DFT results

compound, symmetry, case, functional, remark, result, observed
WMg2SrN4, No. 31, 600 K, DFT (r2SCAN), -, lattice thermal conductivity κ_L 4.4 W/m·K; lattice thermal conductivity κ_pure of isotopically pure material 4.5 W/m·K; phonon thermal conductivity κ_ph in grains of size 100 nm 3.0 W/m·K; lattice thermal diffusivity α_L 1.7 mm²/s; volumetric specific heat at constant volume 2.58 MJ/(m³ K); heat-capacity-weighted mean anharmonic linewidth relative to frequency (%) 3.0, -
Np3ScRb2O12, No. 12, -, r2SCAN+U, -, Np 5f PDOS per atom integrated over occupied states 3.5; centre of gravity of the occupied Np 5f states with respect to the top of the valence band -1.64 eV; O 2p PDOS per atom integrated over occupied states 4.5; centre of gravity of the occupied O 2p states with respect to the top of the valence band -2.16 eV, -
Sn2In2Y, No. 63, -, DFT (r2SCAN), -, Y 4d projected DOS at the Fermi level (states/eV per Y atom) 0.56; In 5s projected DOS at the Fermi level (states/eV per In atom) 0.17; In 5p projected DOS at the Fermi level (states/eV per In atom) 0.28; Sn 5s projected DOS at the Fermi level (states/eV per Sn atom) 0.055; Sn 5p projected DOS at the Fermi level (states/eV per Sn atom) 0.37, -
Hf2S3Te, No. 6, -, r2SCAN+D3(BJ), doubtful: the gap is so narrow that the bands may be crossed or inverted, calculated lowest direct bandgap 0.384 eV, -
scheelite-type ZrSiO4, -, -, DFT (r2SCAN), -, atomic volume 9.9 Å^3/atom, volume 10.09 Å³/atom (diffraction)
ZnCdSe2(015) slab, No. 62, "outermost layer CdSe, subsurface Se", r2SCAN+rVV10, -, average surface stress (f_xx + f_yy)/2 (positive in tension) 0.5 N/m, -
Nb5Ge2Sb, I4/mcm, -, DFT (r2SCAN), -, "unscreened Drude plasma energy 4.22 eV; minimum principal-axis bare plasma energy ħω_p,min 4.01 eV; energy of the lowest-lying plasmon 19.83 eV; fraction of incident sunlight absorbed by an opaque specimen 42 %; luminous transmittance of a 10 nm thick film 26 %; hyperbolic window width 0.00 eV", -
Ta2GeSi3, No. 129, lattice fixed to that of W2GeSi3, TM, -, calculated band-gap energy 0.00 eV, "unstrained TaGe0.5Si1.5 (alloy): band gap 0 eV (metallic, no gap)"
Ga6Pd4Sr, No. 187, -, DFT (r2SCAN), -, imaginary part of the interband dielectric function at 0.5 eV 92; imaginary part of the interband dielectric function at 0.75 eV 92; imaginary part of the interband dielectric function at 1 eV 46; imaginary part of the interband dielectric function at 1.25 eV 29; imaginary part of the interband dielectric function at 1.5 eV 26; imaginary part of the interband dielectric function at 2 eV 15, -
Sb6S2Se2Te5, No. 12, -, rVV10, -, wavenumber of the lowest-lying optical phonon at the Brillouin zone centre (negative if imaginary) -27.83 1/cm, -
2H-AlN, -, Zr_{Al}-V_{Al} associate, hybrid DFT (HSE06), -, double donor level (2+/+) above E_v 0.09 eV; double donor level (2+/+) below E_c 5.51 eV; donor level (+/0) above E_v 1.02 eV; donor level (+/0) below E_c 4.58 eV; acceptor level (0/-) above E_v 2.00 eV; acceptor level (0/-) below E_c 3.60 eV, -
GaZn4Ir, No. 15, -, DFT (r2SCAN), -, shortest Zn–Zn bond length 2.47 Å; closest Ir–Ga contact distance 2.50 Å, -
MgCo2Mn4O12, C2, -, r2SCAN+U+rVV10 shifted to the HSE06 gap, -, n(0) 2.35; clamped-ion dielectric permittivity ε(∞) 5.53; real part of the complex refractive index at 589 nm 2.47; birefringence Δn at long wavelengths 0.388; optical anisotropy Δn (589 nm) 0.445; V_d 15, -
YF3, -, "O migration by the vacancy mechanism, orthorhombic, on F's site, paired with a vacancy of F, charge 0", RPA+ on r2SCAN's orbitals, this method missed its lab check, barrier to long-range migration in 3D 0.55 eV, -
ZnCd3Te4, No. 121, "In_{Cd}, 4d site at (0, 0.5, 0.25)", hybrid DFT (HSE06), -, donor level (+/0) above E_v 1.70 eV; donor level (+/0) below E_c 0.01 eV, -
RuNiCaO6, No. 5, 300 K, r2SCAN+U, -, 50% thermal conductivity accumulation frequency 70 1/cm; 90% thermal conductivity accumulation frequency 166 1/cm, -
Pt4Si3Ge5, No. 215, -, DFT (PBEsol), -, B_0 142 GPa, -
NpBr6Cl, No. 12, -, r2SCAN+rVV10 shifted to the HSE06 gap, -, refractive index at 589 nm for light polarized at 37° to a 2.46; RI at 589 nm (vibration direction 11° from b) 2.51; RI at 589 nm (16° from the c axis) 2.63, -
GaZn3Cu3, No. 65, -, DFT (r2SCAN), -, plasma frequency 7.61 eV; r.m.s. Fermi speed 10.8 ×10⁵ m/s; ρλ 9.60 ×10⁻¹⁶ Ω m²; plasma frequency along the direction where it is lowest 7.45 eV; maximum Drude plasma frequency 7.85 eV; resistivity scaling figure of merit ρλ for the best axis 9.10 ×10⁻¹⁶ Ω m², -
Zn0.1875Cd0.8125Te/CdTe on CdTe(001), -, -, HSE06 with spin–orbit coupling, -, conduction-band offset (CdTe minus Zn0.1875Cd0.8125Te) -0.049 eV; valence-band offset (Zn0.1875Cd0.8125Te minus CdTe) 0.031 eV; calculated E_g(Zn0.1875Cd0.8125Te) 1.285 eV; calculated E_g(CdTe) 1.266 eV, -
Cu2RhNi, No. 12, -, DFT (r2SCAN), -, Ni 3d projected DOS at the Fermi level (states/eV per Ni atom) 1.27; Rh 4d projected DOS at the Fermi level (states/eV per Rh atom) 1.40; Cu 3d projected DOS at the Fermi level (states/eV per Cu atom) 0.24, -
FeGaAl, I4mm, -, DFT (r2SCAN), -, Al 3p PDOS per atom integrated over occupied states 2.2; band center ε_3p − E_F of occupied Al states -4.38 eV, -
Al4ZnV5, No. 123, -, DFT (r2SCAN), -, highest spin moment in any atom-centred sphere 1.66 μ_B, -
ScCuSrSe3, No. 63, -, DFT (r2SCAN), -, C44 8.5 GPa; C55 33.9 GPa; C66 43.7 GPa, -